DFT results

Within GGA-PBEsol, the lead mercury telluride Pb2Hg3Te5 (I-4m2, #119) is found to have a volume of 39.0 Å³/atom. the titanium vanadium nitride Ti3V2N4 (C2/m, #12) was studied in r²SCAN (remark: metallic, and in good metals electrons carry most of the heat), where its bulk over shear modulus equals 1.57, its longitudinal sound speed equals 9.23 km/s, its transverse sound speed equals 5.42 km/s, its mean sound speed equals 6.01 km/s, its Debye temperature equals 831 K and its minimum lattice thermal conductivity equals 2.4 W/(m K). Within HSE, CaWO4 (calcium tungstate) (P2/c, #13) (+1.6% (100) biaxial strain, out-of-plane dimension fixed) is found to have a computed band gap of 4.93 eV. IrSi on an a-Al2O3 substrate was studied in r²SCAN (remark: a learned potential made the glass; this method failed a lab check: effective work function on HfO₂), where its effective work function equals 4.390 eV. The Mössbauer signal from 193Ir nuclei in Sc5IrZn4 intermetallic (P4/mmm, #123) was studied in r²SCAN, where its isomer shift against Ir metal (Ir) equals 1.47 mm/s. the cesium lead cobalt chloride CsPbCoCl5 (C2/c, #15) was studied in r²SCAN+U+rVV10, where its distance to the next valence band of its spin equals 0.20 eV. Within r²SCAN+rVV10 shifted to the HSE06 gap, C18H48GeSi4 (R3, #146) is found to have an onset of direct absorption at 1 per μm of 5.90 eV, a computed onset above band gap of 0.13 eV, an onset of direct absorption at 10 per μm of 6.24 eV, a direct absorption at 589 nm of 0.00 per μm and an efficiency of an ideal solar cell 0.5 μm thick by direct absorption of 0.0 %. Within r²SCAN, CaRhSn (Pnma) is found to have a nearest neighbours (Rh–Sn) of 2.68 Å and a nearest neighbours (Ca–Rh) of 3.03 Å. 2-manganese tetraphosphide was studied in r²SCAN + SOC (remark: The undoped crystal's own electrons and holes change the coefficient by 10 μV/K or more up to 10¹⁸ per cm³ at 600 K and up to 10²⁰ at 900 K, and the second set's often at heavier doping and lower temperature too. Those values, of which some even have their sign reversed, hang on the gap, and on giving electrons and holes the same relaxation time. r2SCAN usually makes a gap too narrow. HSE06 gives these bands a gap of 1.52 eV), where its undoped Seebeck coefficient (third, 300 K) equals 394 μV/K, its undoped Seebeck coefficient (third, 600 K) equals 381 μV/K and its undoped Seebeck coefficient (third, 900 K) equals 344 μV/K. Within r²SCAN shifted to the HSE06 gap, AgScGeS3 (Cmcm, #63) is found to have a computed onset above band gap of 0.35 eV, an onset of direct absorption at 10 per μm of 2.29 eV, a direct absorption at 589 nm of 3.8 per μm and an efficiency of an ideal solar cell 0.5 μm thick by direct absorption of 19.7 %. Within HSE, CsLiSnBr4Cl2 (C2, #5) ((001) biaxial strain, ε = -1%) is found to have a longest distance from Br to its first shell of neighbours of 2.798 Å and a strain normal to the (001) plane of 0.863 %. Within r²SCAN, TaRh2Zn (I4/mmm) is found to have a reflectance (450 nm) of 48 %, a reflectance (550 nm) of 42 %, a reflectance (633 nm) of 45 % and a reflectance (650 nm) of 46 %. Within r²SCAN, Ta3CoN (P-1) is found to have an elastic constant (C44) of 125 GPa, an elastic constant (C55) of 87.4 GPa, an elastic constant (C66) of 124 GPa, an elastic constant (C14) of -5.5 GPa, an elastic constant (C15) of 2.0 GPa and an elastic constant (C16) of 39.4 GPa. Within HSE06 + SOC, the AlxGa1−xSb (x = 0.5625)–AlSb heterointerface, strained to Al0.5625Ga0.4375Sb (001) is found to have an electron barrier from the first layer into the second of 0.068 eV, a hole barrier from the first layer into the second of 0.197 eV, a computed first layer's gap of 1.239 eV and a computed second layer's gap of 1.505 eV. the lithium fluoride LiF2 (P-1, #2) was studied in GGA-PBEsol, where its lowest optical phonon at the zone centre (negative if imaginary) equals 74.34 cm⁻¹, its mean electronic relative permittivity equals 2.687 and its long-wavelength refractive index (mean over directions) equals 1.639. Within CHGNet 0.3.0 (machine-learned potential), ordered Cd0.25Zn0.75O (P-4m2, #115) ((001) biaxial strain, ε = -2.25%) is found to have a volume of 13.3 Å³/atom. A neutral vacant W site (14-fold site) in WMoCr intermetallic (P3m1, #156) (36-atom host supercell) was studied in HSE, where its density of states within about 0.4 eV of the Fermi level equals 0.472 states/eV per atom. Y5Cu4Ga intermetallic (P4/mmm, #123) was studied in r²SCAN, where its lattice constant a equals 3.482 Å and its lattice constant c equals 17.47 Å. The (111) surface of Fe2CoGa (F-43m) (ending in Fe over Ga and, on the other side, ending in Fe over Co) was studied in r²SCAN, where its mean surface energy equals 2.22 J/m² and its mean tensile surface stress averaged over directions equals 0.4 N/m. Within HSE06+D3(BJ), ZrS2 (zirconium disulfide) (R-3m, #166) ((0001) biaxial strain, ε = +0.5%) (remark: without LO-TO splitting) is found to have a highest zone-center phonon frequency of 368 cm-1. Experimentally, unstrained ZrS2 (P-3m1) has a highest zone-centre phonon of 335 cm⁻¹ (Raman at room temperature). Within r²SCAN+rVV10, Ho5PdSb2 (Pnma) is found to have a states at the Fermi level per eV per atom of its element (Ho 5d) of 0.67, a states at the Fermi level per eV per atom of its element (Pd 4d) of 0.12, a states at the Fermi level per eV per atom of its element (Sb 5s) of 0.007 and a states at the Fermi level per eV per atom of its element (Sb 5p) of 0.076. HfZrZn2Al intermetallic (Amm2, #38) was studied in r²SCAN, where its states at Fermi level with spin-orbit coupling equals 0.41 per eV per atom and its cohesive energy with spin-orbit coupling equals 4.01 eV/atom. Within r²SCAN, AgZn2Al2 intermetallic (R-3m, #166) is found to have an electrons per atom (filled shells, Ag 4d) of 9.9, a band centre from the Fermi level (filled shells, Ag 4d) of -5.43 eV, an electrons per atom (filled shells, Zn 3d) of 10, a band centre from the Fermi level (filled shells, Zn 3d) of -7.95 eV, an electrons per atom (filled shells, Al 3p) of 2.4 and a band centre from the Fermi level (filled shells, Al 3p) of -4.51 eV. C2/m CuAl(11-2) on Fm-3m BaF2(110) was studied in r²SCAN+rVV10, where its shortest distance across equals 1.81 Å and its interface dipole equals 2.35 eV. Within TM, the yttrium ruthenium phosphide YRu2P2 (I4/mmm, #139) is found to have a density of states within about 0.2 eV of the Fermi level of 0.368 states/eV per atom. CaSnB2S6 (R-3, #148) was studied in r²SCAN shifted to the HSE06 gap, where its refractive index at 589 nm (across c) equals 3.19 and its refractive index at 589 nm (along c) equals 2.33. alpha-PbBiVO5 (at a pressure of 10 GPa) was studied in r²SCAN, where its static dielectric constant equals 26.0. Within GGA-PBEsol, MgZn3S2Se2 (Fmm2, #42) is found to have a lowest optical phonon at the zone centre (negative if imaginary) of 77.11 cm⁻¹, a mean lattice thermal conductivity at 300 K of 11.38 W/(m K) and a mean lattice thermal conductivity at 300 K with a single isotope of each element of 11.84 W/(m K). Within r²SCAN+rVV10, Fm-3m YH2(111) on P-3m1 La2O2S(0001) (remark: this method failed a lab check: work of separation) is found to have a work of separation of 0.870 J/m². The inner-shell 3d5/2 electrons of As atoms in β-chromium arsenate was studied in HSE, where its binding energy from the valence band top equals 42.15 eV. Within GGA-PBEsol, a (110)-oriented surface of Ni2CuAl intermetallic (Pmmm, #47) (thickness t = 10.3 Å) is found to have a work function of 4.93 eV. Within r²SCAN+U, the strontium titanium tantalum oxide Sr2TiTaO6 (P4/mmm, #123) is found to have a largest spin moment within a sphere of 0.45 μB.